{"formula": "Ti3Pd2Zn3", "sg": "Immm", "xc": "r2SCAN", "volume [Å³/atom]": 15.0}
{"formula": "YbWN3", "sg": "C2/c", "xc": "r2SCAN", "volume [Å³/atom]": 15.0}
{"formula": "Fr2Li3Cl5", "sg": "C2/m", "xc": "PET-MAD-S 1.6 (machine-learned potential)", "volume [Å³/atom]": 27.9}
{"formula": "CsHg2Br4", "sg": "P1", "xc": "r²SCAN+rVV10", "volume [Å³/atom]": 36.7}
{"formula": "WSe2", "sg": "P-3m1", "case": "at 8 GPa", "xc": "LDA", "volume [Å³/atom]": 17.5, "experiment": "WSe2 (P63/mmc) at ambient pressure: volume = 20.15 Å³/atom (diffraction)"}
{"formula": "Ti4GaAs", "sg": "P4/mcc", "xc": "r2SCAN", "volume [Å³/atom]": 16.2}
{"formula": "CsTlAgCl3", "sg": "P21/m", "xc": "r²SCAN+rVV10", "volume [Å³/atom]": 34.3}
{"formula": "Mn2CoZn", "sg": "P4mm", "case": "+0.75% biaxial strain in the (100) plane", "xc": "r2SCAN", "volume [Å³/atom]": 13.6}
{"formula": "Dy3Ir3Ga8", "sg": "Immm", "xc": "r2SCAN", "volume [Å³/atom]": 17.8}
{"formula": "Sr2Hf7O16", "sg": "R-3", "xc": "HSE06", "volume [Å³/atom]": 12.5}
{"formula": "TaNb2O6", "sg": "P21/c", "xc": "r2SCAN", "volume [Å³/atom]": 11.7}
{"formula": "Ni9Ge", "sg": "Amm2", "xc": "r2SCAN", "volume [Å³/atom]": 10.8}
{"formula": "Mo2TiSi3", "sg": "Amm2", "case": "-1.5% uniaxial strain along [010]", "xc": "MS-PBEl", "volume [Å³/atom]": 14.1}
{"formula": "Ba2Au6ZnGa", "sg": "R-3m", "xc": "r2SCAN", "volume [Å³/atom]": 24.4}
{"formula": "LaBr2F", "sg": "P63/mmc", "xc": "r²SCAN+rVV10", "volume [Å³/atom]": 26.7}
{"formula": "WRuCu", "sg": "I4mm", "xc": "SG4", "volume [Å³/atom]": 13.6}
{"formula": "NaCr2RhO8", "sg": "C2/m", "xc": "r2SCAN", "volume [Å³/atom]": 13.2}
{"formula": "Mg2PdH4", "sg": "I4/mmm", "xc": "SevenNet-0 (machine-learned potential)", "volume [Å³/atom]": 9.0}
{"formula": "LiTaPt2", "sg": "P4/mmm", "xc": "LDA", "volume [Å³/atom]": 13.9}
{"formula": "Ca2ZnGa3", "sg": "Cm", "xc": "r2SCAN", "volume [Å³/atom]": 20.8}
{"formula": "Sr4MgFe3O12", "sg": "Im-3m", "xc": "r²SCAN+U", "volume [Å³/atom]": 11.5}
{"formula": "TlGaTe2", "sg": "I4/mcm", "xc": "HSE06", "volume [Å³/atom]": 31.8, "experiment": "volume = 30.48 Å³/atom (diffraction)"}
{"formula": "SrGe2Te3", "sg": "P-3m1", "xc": "HSE12", "volume [Å³/atom]": 30.1}
{"formula": "CaY4N4", "sg": "P2/m", "xc": "PBEsol", "volume [Å³/atom]": 16.4}
{"formula": "Pd3PtGeSi3", "sg": "P4mm", "xc": "PBEsol", "volume [Å³/atom]": 14.5}
{"formula": "Ba2CeThS6", "sg": "P21/c", "xc": "r²SCAN+rVV10", "volume [Å³/atom]": 28.9}
{"formula": "KRuO3", "sg": "R-3", "xc": "PBEsol", "volume [Å³/atom]": 14.4}
{"formula": "FeNiB", "sg": "Ima2", "xc": "r2SCAN", "volume [Å³/atom]": 8.9}
{"formula": "spinel CdAl2O4", "xc": "rev-vdW-DF2", "volume [Å³/atom]": 10.8}
{"formula": "CaRuCu2", "sg": "R3m", "xc": "HISS", "volume [Å³/atom]": 19.0}
{"formula": "HfSc3Ga4Sb4", "sg": "I4mm", "xc": "OFR2", "volume [Å³/atom]": 21.4}
{"formula": "rutile GeO2", "sg": "P42/mnm", "case": "-0.8% uniaxial strain along [001]", "xc": "rigid-ion Morse (force field)", "volume [Å³/atom]": 9.4, "experiment": "unstrained GeO2 (P42/mnm): volume = 9.20 Å³/atom (diffraction)"}